Q: What does DFT (LDA) give for GaAl₂ (No. 15)?
A: The density of states within about 0.2 eV of the Fermi level is 0.378 states/eV per atom.

Task: estimate the DFT-PBEsol result for YB₆ (yttrium hexaboride) (No. 221) (+1.5% biaxial strain in the (001) plane).
Answer: density of states within about 0.2 eV of the Fermi level 0.125 states/eV per atom, energy relative to the unstrained cell 6.493 meV/atom and mean in-plane stress, positive in tension 6.961 GPa

Task: estimate the vdW-DF-C09 result for Mo₃Ru₂Al (No. 123) (on the lattice of Ta3Ru2Al).
Answer: density of states within about 0.2 eV of the Fermi level 1.085 states/eV per atom

Task: estimate the DFT-PBEsol result for Au₂InSn (No. 187) (on the lattice of Au2AgSn).
Answer: density of states within about 0.2 eV of the Fermi level 0.294 states/eV per atom, Drude plasma energy (mean over directions) 6.942 eV, Drude plasma energy (in the basal plane) 7.294 eV, resistivity times mean free path, ρλ (mean over directions) 11.96 10⁻¹⁶ Ω m², resistivity times mean free path, ρλ (in the basal plane) 11.28 10⁻¹⁶ Ω m² and resistivity times mean free path, ρλ (along c) 13.63 10⁻¹⁶ Ω m²

Q: What does r2SCAN+SOC give for TiWRuIr (P4mm)?
A: The density of states within about 0.2 eV of the Fermi level is 0.862 states/eV per atom and the mean Fermi velocity is 2.908 10⁵ m/s.

Q: What does DFT-PBEsol give for TaNbC (No. 156)?
A: The density of states within about 0.2 eV of the Fermi level is 0.305 states/eV per atom, the mean Fermi velocity is 3.448 10⁵ m/s, the shear modulus (Hill average) is 125.5 GPa, the Young's modulus (Hill average) is 323.2 GPa, the elastic constant C11 is 463.8 GPa and the elastic constant C12 is 159.0 GPa.

Q: What does DFT-PBEsol give for LaPd2Ga2 (I4/mmm)?
A: The density of states within about 0.2 eV of the Fermi level is 0.801 states/eV per atom.

Task: estimate the DFT-PBEsol result for rock-salt HfC (Fm-3m) (at 12 GPa).
Answer: density of states within about 0.2 eV of the Fermi level 0.142 states/eV per atom, shear modulus (Hill average) 214.2 GPa, Young's modulus (Hill average) 520.0 GPa, elastic constant C11 661.8 GPa, elastic constant C12 122.9 GPa and elastic constant C44 183.7 GPa
As measured, HfC (B1 NaCl, Fm-3m) at ambient pressure has a C12 of 114 GPa (298 K). As measured, HfC (Fm-3m) at ambient pressure has a shear modulus of 193 GPa (polycrystal, 298 K, C/Hf 0.967, adjusted to zero porosity), a Young's modulus of 421 GPa (298 K), a C11 of 500 GPa and a C44 of 180 GPa.

Task: estimate the DFT-PBE result for B2 AuZn.
Answer: density of states within about 0.2 eV of the Fermi level 0.227 states/eV per atom

Q: What does DFT (r2SCAN) give for damiaoite (PtIn₂)?
A: The density of states within about 0.2 eV of the Fermi level is 0.361 states/eV per atom, the mean Fermi velocity is 11.93 10⁵ m/s, the Drude plasma energy (mean over directions) is 7.941 eV and the resistivity times mean free path, ρλ (mean over directions) is 9.579 10⁻¹⁶ Ω m².

Task: estimate the PBEsol+D3(BJ) result for LaI (P63/mmc).
Answer: density of states within about 0.2 eV of the Fermi level 0.551 states/eV per atom and mean Fermi velocity 3.603 10⁵ m/s

Task: estimate the DFT-PBE result for ordered Si₀.₅Sn₀.₂₅Ge₀.₂₅ (No. 123) (remark: doubtful).
Answer: density of states within about 0.2 eV of the Fermi level 0.521 states/eV per atom and mean Fermi velocity 10.52 10⁵ m/s